Computed values

Task: estimate the r²SCANh result for orthorhombic Zr₂LuO₅F [No. 44].
Answer: calculated bandgap 5.28 eV

Q: What does optB88-vdW give for rock-salt SrSe [Fm-3m] (+3% biaxial strain in the (001) plane, other dimensions held)?
A: The calculated bandgap is 2.24 eV.
As measured, unstrained SrSe (NaCl type, Fm-3m) has an optical gap of 3.73 eV (300 K, absorption edge).

Task: estimate the r²SCAN result for hexagonal MnP (manganese phosphide) [No. 194].
Answer: calculated bandgap 0.00 eV
Experimentally, MnP (Pnma) has a band gap of 0 eV (a metal, no gap).

Task: estimate the r²SCAN result for monoclinic Ti₂CsCl₇ [No. 11].
Answer: calculated bandgap 0.82 eV

Task: estimate the PBE+SOC result for hexagonal close-packed rhenium.
Answer: calculated bandgap 0.00 eV
In experiments on Re (P63/mmc), the band gap is 0 eV (a metal, no gap).

Task: estimate the r²SCAN result for orthorhombic Ga₂RhU [No. 63].
Answer: calculated bandgap 0.00 eV

Q: What does AM05 give for orthorhombic Co₂BeO₃ [No. 44] (-3% equibiaxial strain in (001))?
A: The calculated bandgap is 0.00 eV.

Task: estimate the HSE06 result for hexagonal NiLaAs [No. 194].
Answer: calculated bandgap 0.00 eV

Q: What does PBE0@PBE give for rhombohedral NbTaNa₂O₆ [No. 146] (+0.75% equibiaxial strain in (0001))?
A: The calculated bandgap is 6.91 eV.

Task: estimate the HSE06 result for monoclinic SrBr₂ (strontium bromide) [No. 12].
Answer: calculated bandgap 5.43 eV

Task: estimate the PBE0 result for tetragonal AlSc₂N₃ [No. 139] ([001] axis strained uniaxially by +1.5%).
Answer: calculated bandgap 2.07 eV

Task: estimate the HSE06 result for orthorhombic Bi₂TeO₆ [No. 64].
Answer: calculated bandgap 2.88 eV

Task: estimate the HSE03 result for tetragonal Al₂ScYN₄ [No. 99].
Answer: calculated bandgap 1.05 eV

Q: What does revPBE give for tetragonal TiHf₃O₈ [No. 115]?
A: The calculated bandgap is 2.35 eV.

Q: What does vdW-DF-C09 give for B11 AgTi [No. 129]?
A: The calculated bandgap is 0.00 eV.

Task: estimate the HSE06 result for rhombohedral ThNF (thorium nitride fluoride) [No. 166].
Answer: calculated bandgap 3.27 eV

Q: What does r²SCAN+rVV10 give for orthorhombic Bi₃Mg₄Cs [No. 63]?
A: The calculated bandgap is 0.57 eV.

Q: What does G0W0 with spin-orbit coupling give for tetragonal InCsH₄ [No. 121]?
A: The calculated bandgap is 7.42 eV.

Task: estimate the HSE06 result for triclinic CoNiO₂F [No. 2].
Answer: calculated bandgap 3.48 eV

Task: estimate the PBE result for rock-salt rubidium chloride [No. 225].
Answer: calculated bandgap 4.83 eV
In experiments on it, the band gap is 8.3 eV.

Task: estimate the HSE06 result for rock-salt LiCl [Fm-3m].
Answer: calculated bandgap 7.78 eV
Experiment gives it a band gap of 9.5 eV (rock-salt, approximate).

Q: What does HSE06 give for willemite-II Si3N4 [I-43d]?
A: The calculated bandgap is 5.52 eV.
Measurements on Si3N4 (amorphous) find a band gap of 5.0 eV (approximate value).

Q: What does r²SCAN+rVV10 give for kyawthuite (bismuth antimonate)?
A: The calculated bandgap is 3.48 eV.

Q: What does r²SCAN give for CaBe2Sb2 [P-3m1]?
A: The calculated bandgap is 0.51 eV.